Task: estimate the GGA-PBEsol result for PdNbTa (space group P4/mbm, no. 127) (1:1 superlattice).
Answer: volume 17 Å³/atom

Q: What does GGA-PBEsol give for Ti3Pd2PtIn3 (space group P-62m)?
A: The volume is 17 Å³/atom.

Q: What does r²SCAN give for MnCrMoTi (space group F-43m, no. 216)?
A: The volume is 13 Å³/atom.

Q: What does r2SCAN+rVV10 give for SnCa<sub>2</sub>I<sub>6</sub> (space group P-31m, no. 162)?
A: The volume is 40 Å³/atom.

Task: estimate the mBEEF result for Sn<sub>2</sub>Zn (space group Fm-3m, no. 225).
Answer: volume 25 Å³/atom

Q: What does GGA-PBEsol give for Al<sub>2</sub>CuAgSe<sub>4</sub> (space group I-4, no. 82)?
A: The volume is 23 Å³/atom.

Task: estimate the HSE06+D3 result for SiAsSe (space group Pnna, no. 52).
Answer: volume 23 Å³/atom

Q: What does r²SCAN give for Al<sub>8</sub>Fe<sub>4</sub>La (space group I4/mmm, no. 139)?
A: The volume is 15 Å³/atom.

Q: What does r²SCAN give for Bi<sub>6</sub>MgO<sub>20</sub>As<sub>4</sub> (space group P-1, no. 2)?
A: The volume is 14 Å³/atom.

Task: estimate the GGA-PBEsol result for sodium bismuth titanate (space group R3, no. 146).
Answer: volume 12 Å³/atom

Task: estimate the r²SCAN result for Cu<sub>4</sub>Si<sub>3</sub> (space group P-4m2, no. 115).
Answer: volume 14 Å³/atom

Q: What does r²SCAN give for NiYAs (space group P6<sub>3</sub>/mmc, no. 194)?
A: The volume is 18 Å³/atom.

Q: What does r²SCAN give for Y2Co5B4 (space group Fmmm)?
A: The volume is 11 Å³/atom.

Q: What does rVV10 give for berthierite (FeSb<sub>2</sub>S<sub>4</sub>)?
A: The volume is 21 Å³/atom.
In the lab, FeSb2S4 (Pnma) shows a volume of 21.65 Å³/atom (diffraction).

Q: What does PBEsol+D3(BJ) give for Al<sub>4</sub>In<sub>3</sub>P<sub>7</sub> (space group R3m, no. 160) (uniaxial [1-100] strain of +2.4%)?
A: The volume is 22 Å³/atom.

Task: estimate the r²SCAN result for Ca<sub>2</sub>SrF<sub>6</sub> (space group P-3m1, no. 164).
Answer: volume 14 Å³/atom

Task: estimate the r2SCAN+rVV10 result for TaHS<sub>2</sub> (space group P6<sub>3</sub>/mmc, no. 194).
Answer: volume 15 Å³/atom

Q: What does r2SCAN+rVV10 give for MoPt<sub>2</sub>SnSe<sub>8</sub> (space group P2/m, no. 10)?
A: The volume is 23 Å³/atom.

Task: estimate the r2SCAN+rVV10 result for BeB12N2 (space group C2/c).
Answer: volume 7 Å³/atom

Q: What does r2SCAN+D3(BJ) give for C4H5NO4S (space group P-1) (+1.5% biaxial strain in the (001) plane)?
A: The volume is 10 Å³/atom.
As measured, unstrained C4H5NO4S (P-1) has a volume of 10.29 Å³/atom (150 K, diffraction).

Q: What does r2SCAN+rVV10 give for AgCoTe<sub>4</sub> (space group P2/m, no. 10)?
A: The volume is 25 Å³/atom.

Task: estimate the r²SCAN result for SnPd<sub>7</sub>Sb<sub>2</sub> (space group I4/mmm, no. 139).
Answer: volume 18 Å³/atom

Task: estimate the GAM result for MoLaN<sub>3</sub> (space group P2<sub>1</sub>/m, no. 11) ((001) in-plane biaxial strain of -1%).
Answer: volume 17 Å³/atom

Task: estimate the r²SCAN result for Au<sub>2</sub>AgCuMg<sub>2</sub>Sc<sub>2</sub> (space group P-4m2, no. 115).
Answer: volume 18 Å³/atom